Computed values

Ti2Fe5GaB2 (titanium iron gallium boride) (space group P4/mbm); DFT-r2SCAN; E_above_hull: 156 meV atom⁻¹; cohesive energy: 5.09 eV per atom; density of states at the Fermi level: 0.62 per eV per atom; γ_band: 14.6 mJ/(mol K²); density ρ: 7.18 g cm⁻³
MnRhSi (space group Pnma); DFT-r2SCAN; E_above_hull: 0.0 meV atom⁻¹; cohesive energy: 5.17 eV per atom; density of states at the Fermi level: 0.26 per eV per atom; γ_band: 1.86 mJ/(mol K²); density ρ: 7.40 g cm⁻³
TiCr3Ge2C2 (space group P3m1); DFT-r2SCAN; E_above_hull: 15 meV atom⁻¹; cohesive energy: 5.02 eV per atom; density of states at the Fermi level: 0.50 per eV per atom; γ_band: 9.44 mJ/(mol K²); density ρ: 6.30 g cm⁻³
AgCuPtO4 (silver copper platinum oxide) (space group Imma); r²SCAN+U; E_above_hull: 25 meV atom⁻¹; density of states at the Fermi level: 0.30 per eV per atom; γ_band: 4.90 mJ/(mol K²); density ρ: 8.39 g cm⁻³; E_form (SOC): -0.615 eV per atom
intermetallic CrRuGa (space group I4mm); DFT-r2SCAN; E_above_hull: 72 meV atom⁻¹; cohesive energy: 4.37 eV per atom; density of states at the Fermi level: 0.58 per eV per atom; γ_band: 4.14 mJ/(mol K²); density ρ: 9.09 g cm⁻³
Ta3NbMo4 (space group P4/mmm); DFT-r2SCAN; E_above_hull: 3 meV atom⁻¹; cohesive energy: 6.78 eV per atom; density of states at the Fermi level: 0.57 per eV per atom; γ_band: 10.72 mJ/(mol K²); density ρ: 12.72 g cm⁻³; E_form (SOC): -0.184 eV per atom
Sc6AsSe2S3 (space group C2/m); DFT-r2SCAN; E_above_hull: 28 meV atom⁻¹; cohesive energy: 5.36 eV per atom; density of states at the Fermi level: 0.44 per eV per atom; γ_band: 12.5 mJ/(mol K²); density ρ: 4.36 g cm⁻³
intermetallic Zr6AgBi (space group Fmmm); DFT-r2SCAN; E_above_hull: 81 meV atom⁻¹; cohesive energy: 5.03 eV per atom; density of states at the Fermi level: 0.98 per eV per atom; γ_band: 18.48 mJ/(mol K²); density ρ: 7.97 g cm⁻³; E_form (SOC): -0.106 eV per atom
HfZr2CoRh2Al3 (space group Amm2); DFT-r2SCAN; E_above_hull: 31 meV atom⁻¹; cohesive energy: 5.67 eV per atom; density of states at the Fermi level: 0.51 per eV per atom; γ_band: 10.80 mJ/(mol K²); density ρ: 7.89 g cm⁻³; E_form (SOC): -0.769 eV per atom
Ca5InSi2 (space group I4/mcm); DFT-r2SCAN; E_above_hull: 0.0 meV atom⁻¹; cohesive energy: 3.33 eV per atom; density of states at the Fermi level: 0.37 per eV per atom; γ_band: 7.04 mJ/(mol K²); density ρ: 2.66 g cm⁻³
Sr2MnPt3Ge4 (space group P-4m2); DFT-r2SCAN; E_above_hull: 13 meV atom⁻¹; cohesive energy: 4.71 eV per atom; density of states at the Fermi level: 0.39 per eV per atom; γ_band: 9.2 mJ/(mol K²); density ρ: 9.28 g cm⁻³; E_form (SOC): -0.759 eV per atom
Th5Np3S8 (space group R-3m); DFT-r2SCAN; E_above_hull: 4 meV atom⁻¹; cohesive energy: 6.20 eV per atom; density of states at the Fermi level: 0.62 per eV per atom; γ_band: 23.4 mJ/(mol K²); density ρ: 9.62 g cm⁻³; E_form (SOC): -2.010 eV per atom
intermetallic SrCu2Zn2 (space group I4/mmm); DFT-r2SCAN; E_above_hull: 65 meV atom⁻¹; cohesive energy: 2.63 eV per atom; density of states at the Fermi level: 0.49 per eV per atom; γ_band: 5.75 mJ/(mol K²); density ρ: 6.15 g cm⁻³
ScMn6Ga2Ge4 (scandium manganese gallium germanide) (space group P-6m2); DFT-r2SCAN; E_above_hull: 43 meV atom⁻¹; cohesive energy: 3.70 eV per atom; density of states at the Fermi level: 0.55 per eV per atom; γ_band: 16.8 mJ/(mol K²); density ρ: 6.90 g cm⁻³
ScRuSi (scandium ruthenium silicide) (space group Pnma); DFT-r2SCAN; E_above_hull: 32 meV atom⁻¹; cohesive energy: 5.93 eV per atom; density of states at the Fermi level: 0.81 per eV per atom; γ_band: 5.73 mJ/(mol K²); density ρ: 6.04 g cm⁻³; vs measured: Sommerfeld coefficient 12.09 mJ/(mol K²) (from 1.8 to 6 K, from the heat capacity, on a polycrystal)
antiperovskite AlPr3C; DFT-r2SCAN; E_above_hull: 36 meV atom⁻¹; density of states at the Fermi level: 0.40 per eV per atom; γ_band: 4.70 mJ/(mol K²); density ρ: 5.60 g cm⁻³
intermetallic Co5RuGa6 (space group Cmmm); DFT-r2SCAN; E_above_hull: 24 meV atom⁻¹; cohesive energy: 4.13 eV per atom; density of states at the Fermi level: 0.21 per eV per atom; γ_band: 5.9 mJ/(mol K²); density ρ: 9.43 g cm⁻³
Ni2GeTe (space group Pmmn); DFT-r2SCAN; E_above_hull: 85 meV atom⁻¹; cohesive energy: 4.03 eV per atom; density of states at the Fermi level: 0.48 per eV per atom; γ_band: 4.52 mJ/(mol K²); density ρ: 8.29 g cm⁻³; E_form (SOC): -0.164 eV per atom
Ag3GeI2F6 (space group C2/m); DFT-r2SCAN; E_above_hull: 27 meV atom⁻¹; cohesive energy: 3.25 eV per atom; density of states at the Fermi level: 0.47 per eV per atom; γ_band: 13.3 mJ/(mol K²); density ρ: 5.62 g cm⁻³; E_form (SOC): -1.563 eV per atom
SrAuO2 (strontium gold oxide) (space group Pmma); DFT-r2SCAN; E_above_hull: 130 meV atom⁻¹; cohesive energy: 4.33 eV per atom; density of states at the Fermi level: 0.12 per eV per atom; γ_band: 1.16 mJ/(mol K²); density ρ: 8.48 g cm⁻³; E_form (SOC): -1.613 eV per atom
intermetallic Mg8PtBi2 (space group C2/m); DFT-r2SCAN; E_above_hull: 100 meV atom⁻¹; cohesive energy: 2.46 eV per atom; density of states at the Fermi level: 0.27 per eV per atom; γ_band: 7.0 mJ/(mol K²); density ρ: 5.00 g cm⁻³; E_form (SOC): -0.264 eV per atom
Ba3Pd2Au2Ge4 (space group Immm); DFT-r2SCAN; E_above_hull: 24 meV atom⁻¹; cohesive energy: 4.05 eV per atom; density of states at the Fermi level: 0.69 per eV per atom; γ_band: 17.8 mJ/(mol K²); density ρ: 7.96 g cm⁻³; E_form (SOC): -0.720 eV per atom
ordered HgGe0.5Si0.5As2 (space group I-4); r²SCAN+rVV10; E_above_hull: 47 meV atom⁻¹; cohesive energy: 2.84 eV per atom; density of states at the Fermi level: 0.001 per eV per atom; γ_band: 0.012 mJ/(mol K²); density ρ: 6.82 g cm⁻³; E_form (SOC): -0.031 eV per atom
Yb4Mg4Fe3H22 (space group P-43m); DFT-r2SCAN; E_above_hull: 0.0 meV atom⁻¹; cohesive energy: 2.91 eV per atom; density of states at the Fermi level: 0.16 per eV per atom; γ_band: 12.5 mJ/(mol K²); density ρ: 5.73 g cm⁻³; E_form (SOC): -0.475 eV per atom
intermetallic TiTa6W5 (space group Immm); DFT-r2SCAN; E_above_hull: 13 meV atom⁻¹; cohesive energy: 7.77 eV per atom; density of states at the Fermi level: 0.80 per eV per atom; γ_band: 22.7 mJ/(mol K²); density ρ: 16.81 g cm⁻³; E_form (SOC): -0.076 eV per atom
TaWS4 (tantalum tungsten sulfide) (space group Amm2); r²SCAN+rVV10; E_above_hull: 16 meV atom⁻¹; cohesive energy: 5.89 eV per atom; density of states at the Fermi level: 0.33 per eV per atom; γ_band: 4.74 mJ/(mol K²); density ρ: 7.21 g cm⁻³; E_form (SOC): -1.036 eV per atom
MgMn2Pt3 (space group P4/mmm); DFT-r2SCAN; E_above_hull: 18 meV atom⁻¹; cohesive energy: 4.99 eV per atom; density of states at the Fermi level: 0.22 per eV per atom; γ_band: 3.18 mJ/(mol K²); density ρ: 13.28 g cm⁻³; E_form (SOC): -0.766 eV per atom
tetrataenite (NiFe); DFT-r2SCAN; E_above_hull: 0.0 meV atom⁻¹; cohesive energy: 4.76 eV per atom; density of states at the Fermi level: 0.61 per eV per atom; γ_band: 2.86 mJ/(mol K²); density ρ: 8.52 g cm⁻³; vs measured: NiFe (tetrataenite, P4/mmm): density 8.28 g/cm³
intermetallic MoRhPd2 (space group R3m); DFT-r2SCAN; E_above_hull: 86 meV atom⁻¹; cohesive energy: 4.88 eV per atom; density of states at the Fermi level: 0.88 per eV per atom; γ_band: 8.32 mJ/(mol K²); density ρ: 11.6 g cm⁻³
CaPdPt3B (calcium palladium platinum boride) (space group P6/mmm); DFT-r2SCAN; E_above_hull: 0.0 meV atom⁻¹; cohesive energy: 5.62 eV per atom; density of states at the Fermi level: 0.40 per eV per atom; γ_band: 5.70 mJ/(mol K²); density ρ: 12.69 g cm⁻³; E_form (SOC): -0.695 eV per atom
intermetallic LiMg2In3 (space group Cmmm); DFT-r2SCAN; E_above_hull: 10 meV atom⁻¹; cohesive energy: 2.24 eV per atom; density of states at the Fermi level: 0.32 per eV per atom; γ_band: 4.56 mJ/(mol K²); density ρ: 5.06 g cm⁻³
Pb2Ba3SbO9 (space group P-1); DFT-r2SCAN; E_above_hull: 0.0 meV atom⁻¹; cohesive energy: 4.75 eV per atom; density of states at the Fermi level: 0.08 per eV per atom; γ_band: 2.9 mJ/(mol K²); density ρ: 7.77 g cm⁻³; E_form (SOC): -2.053 eV per atom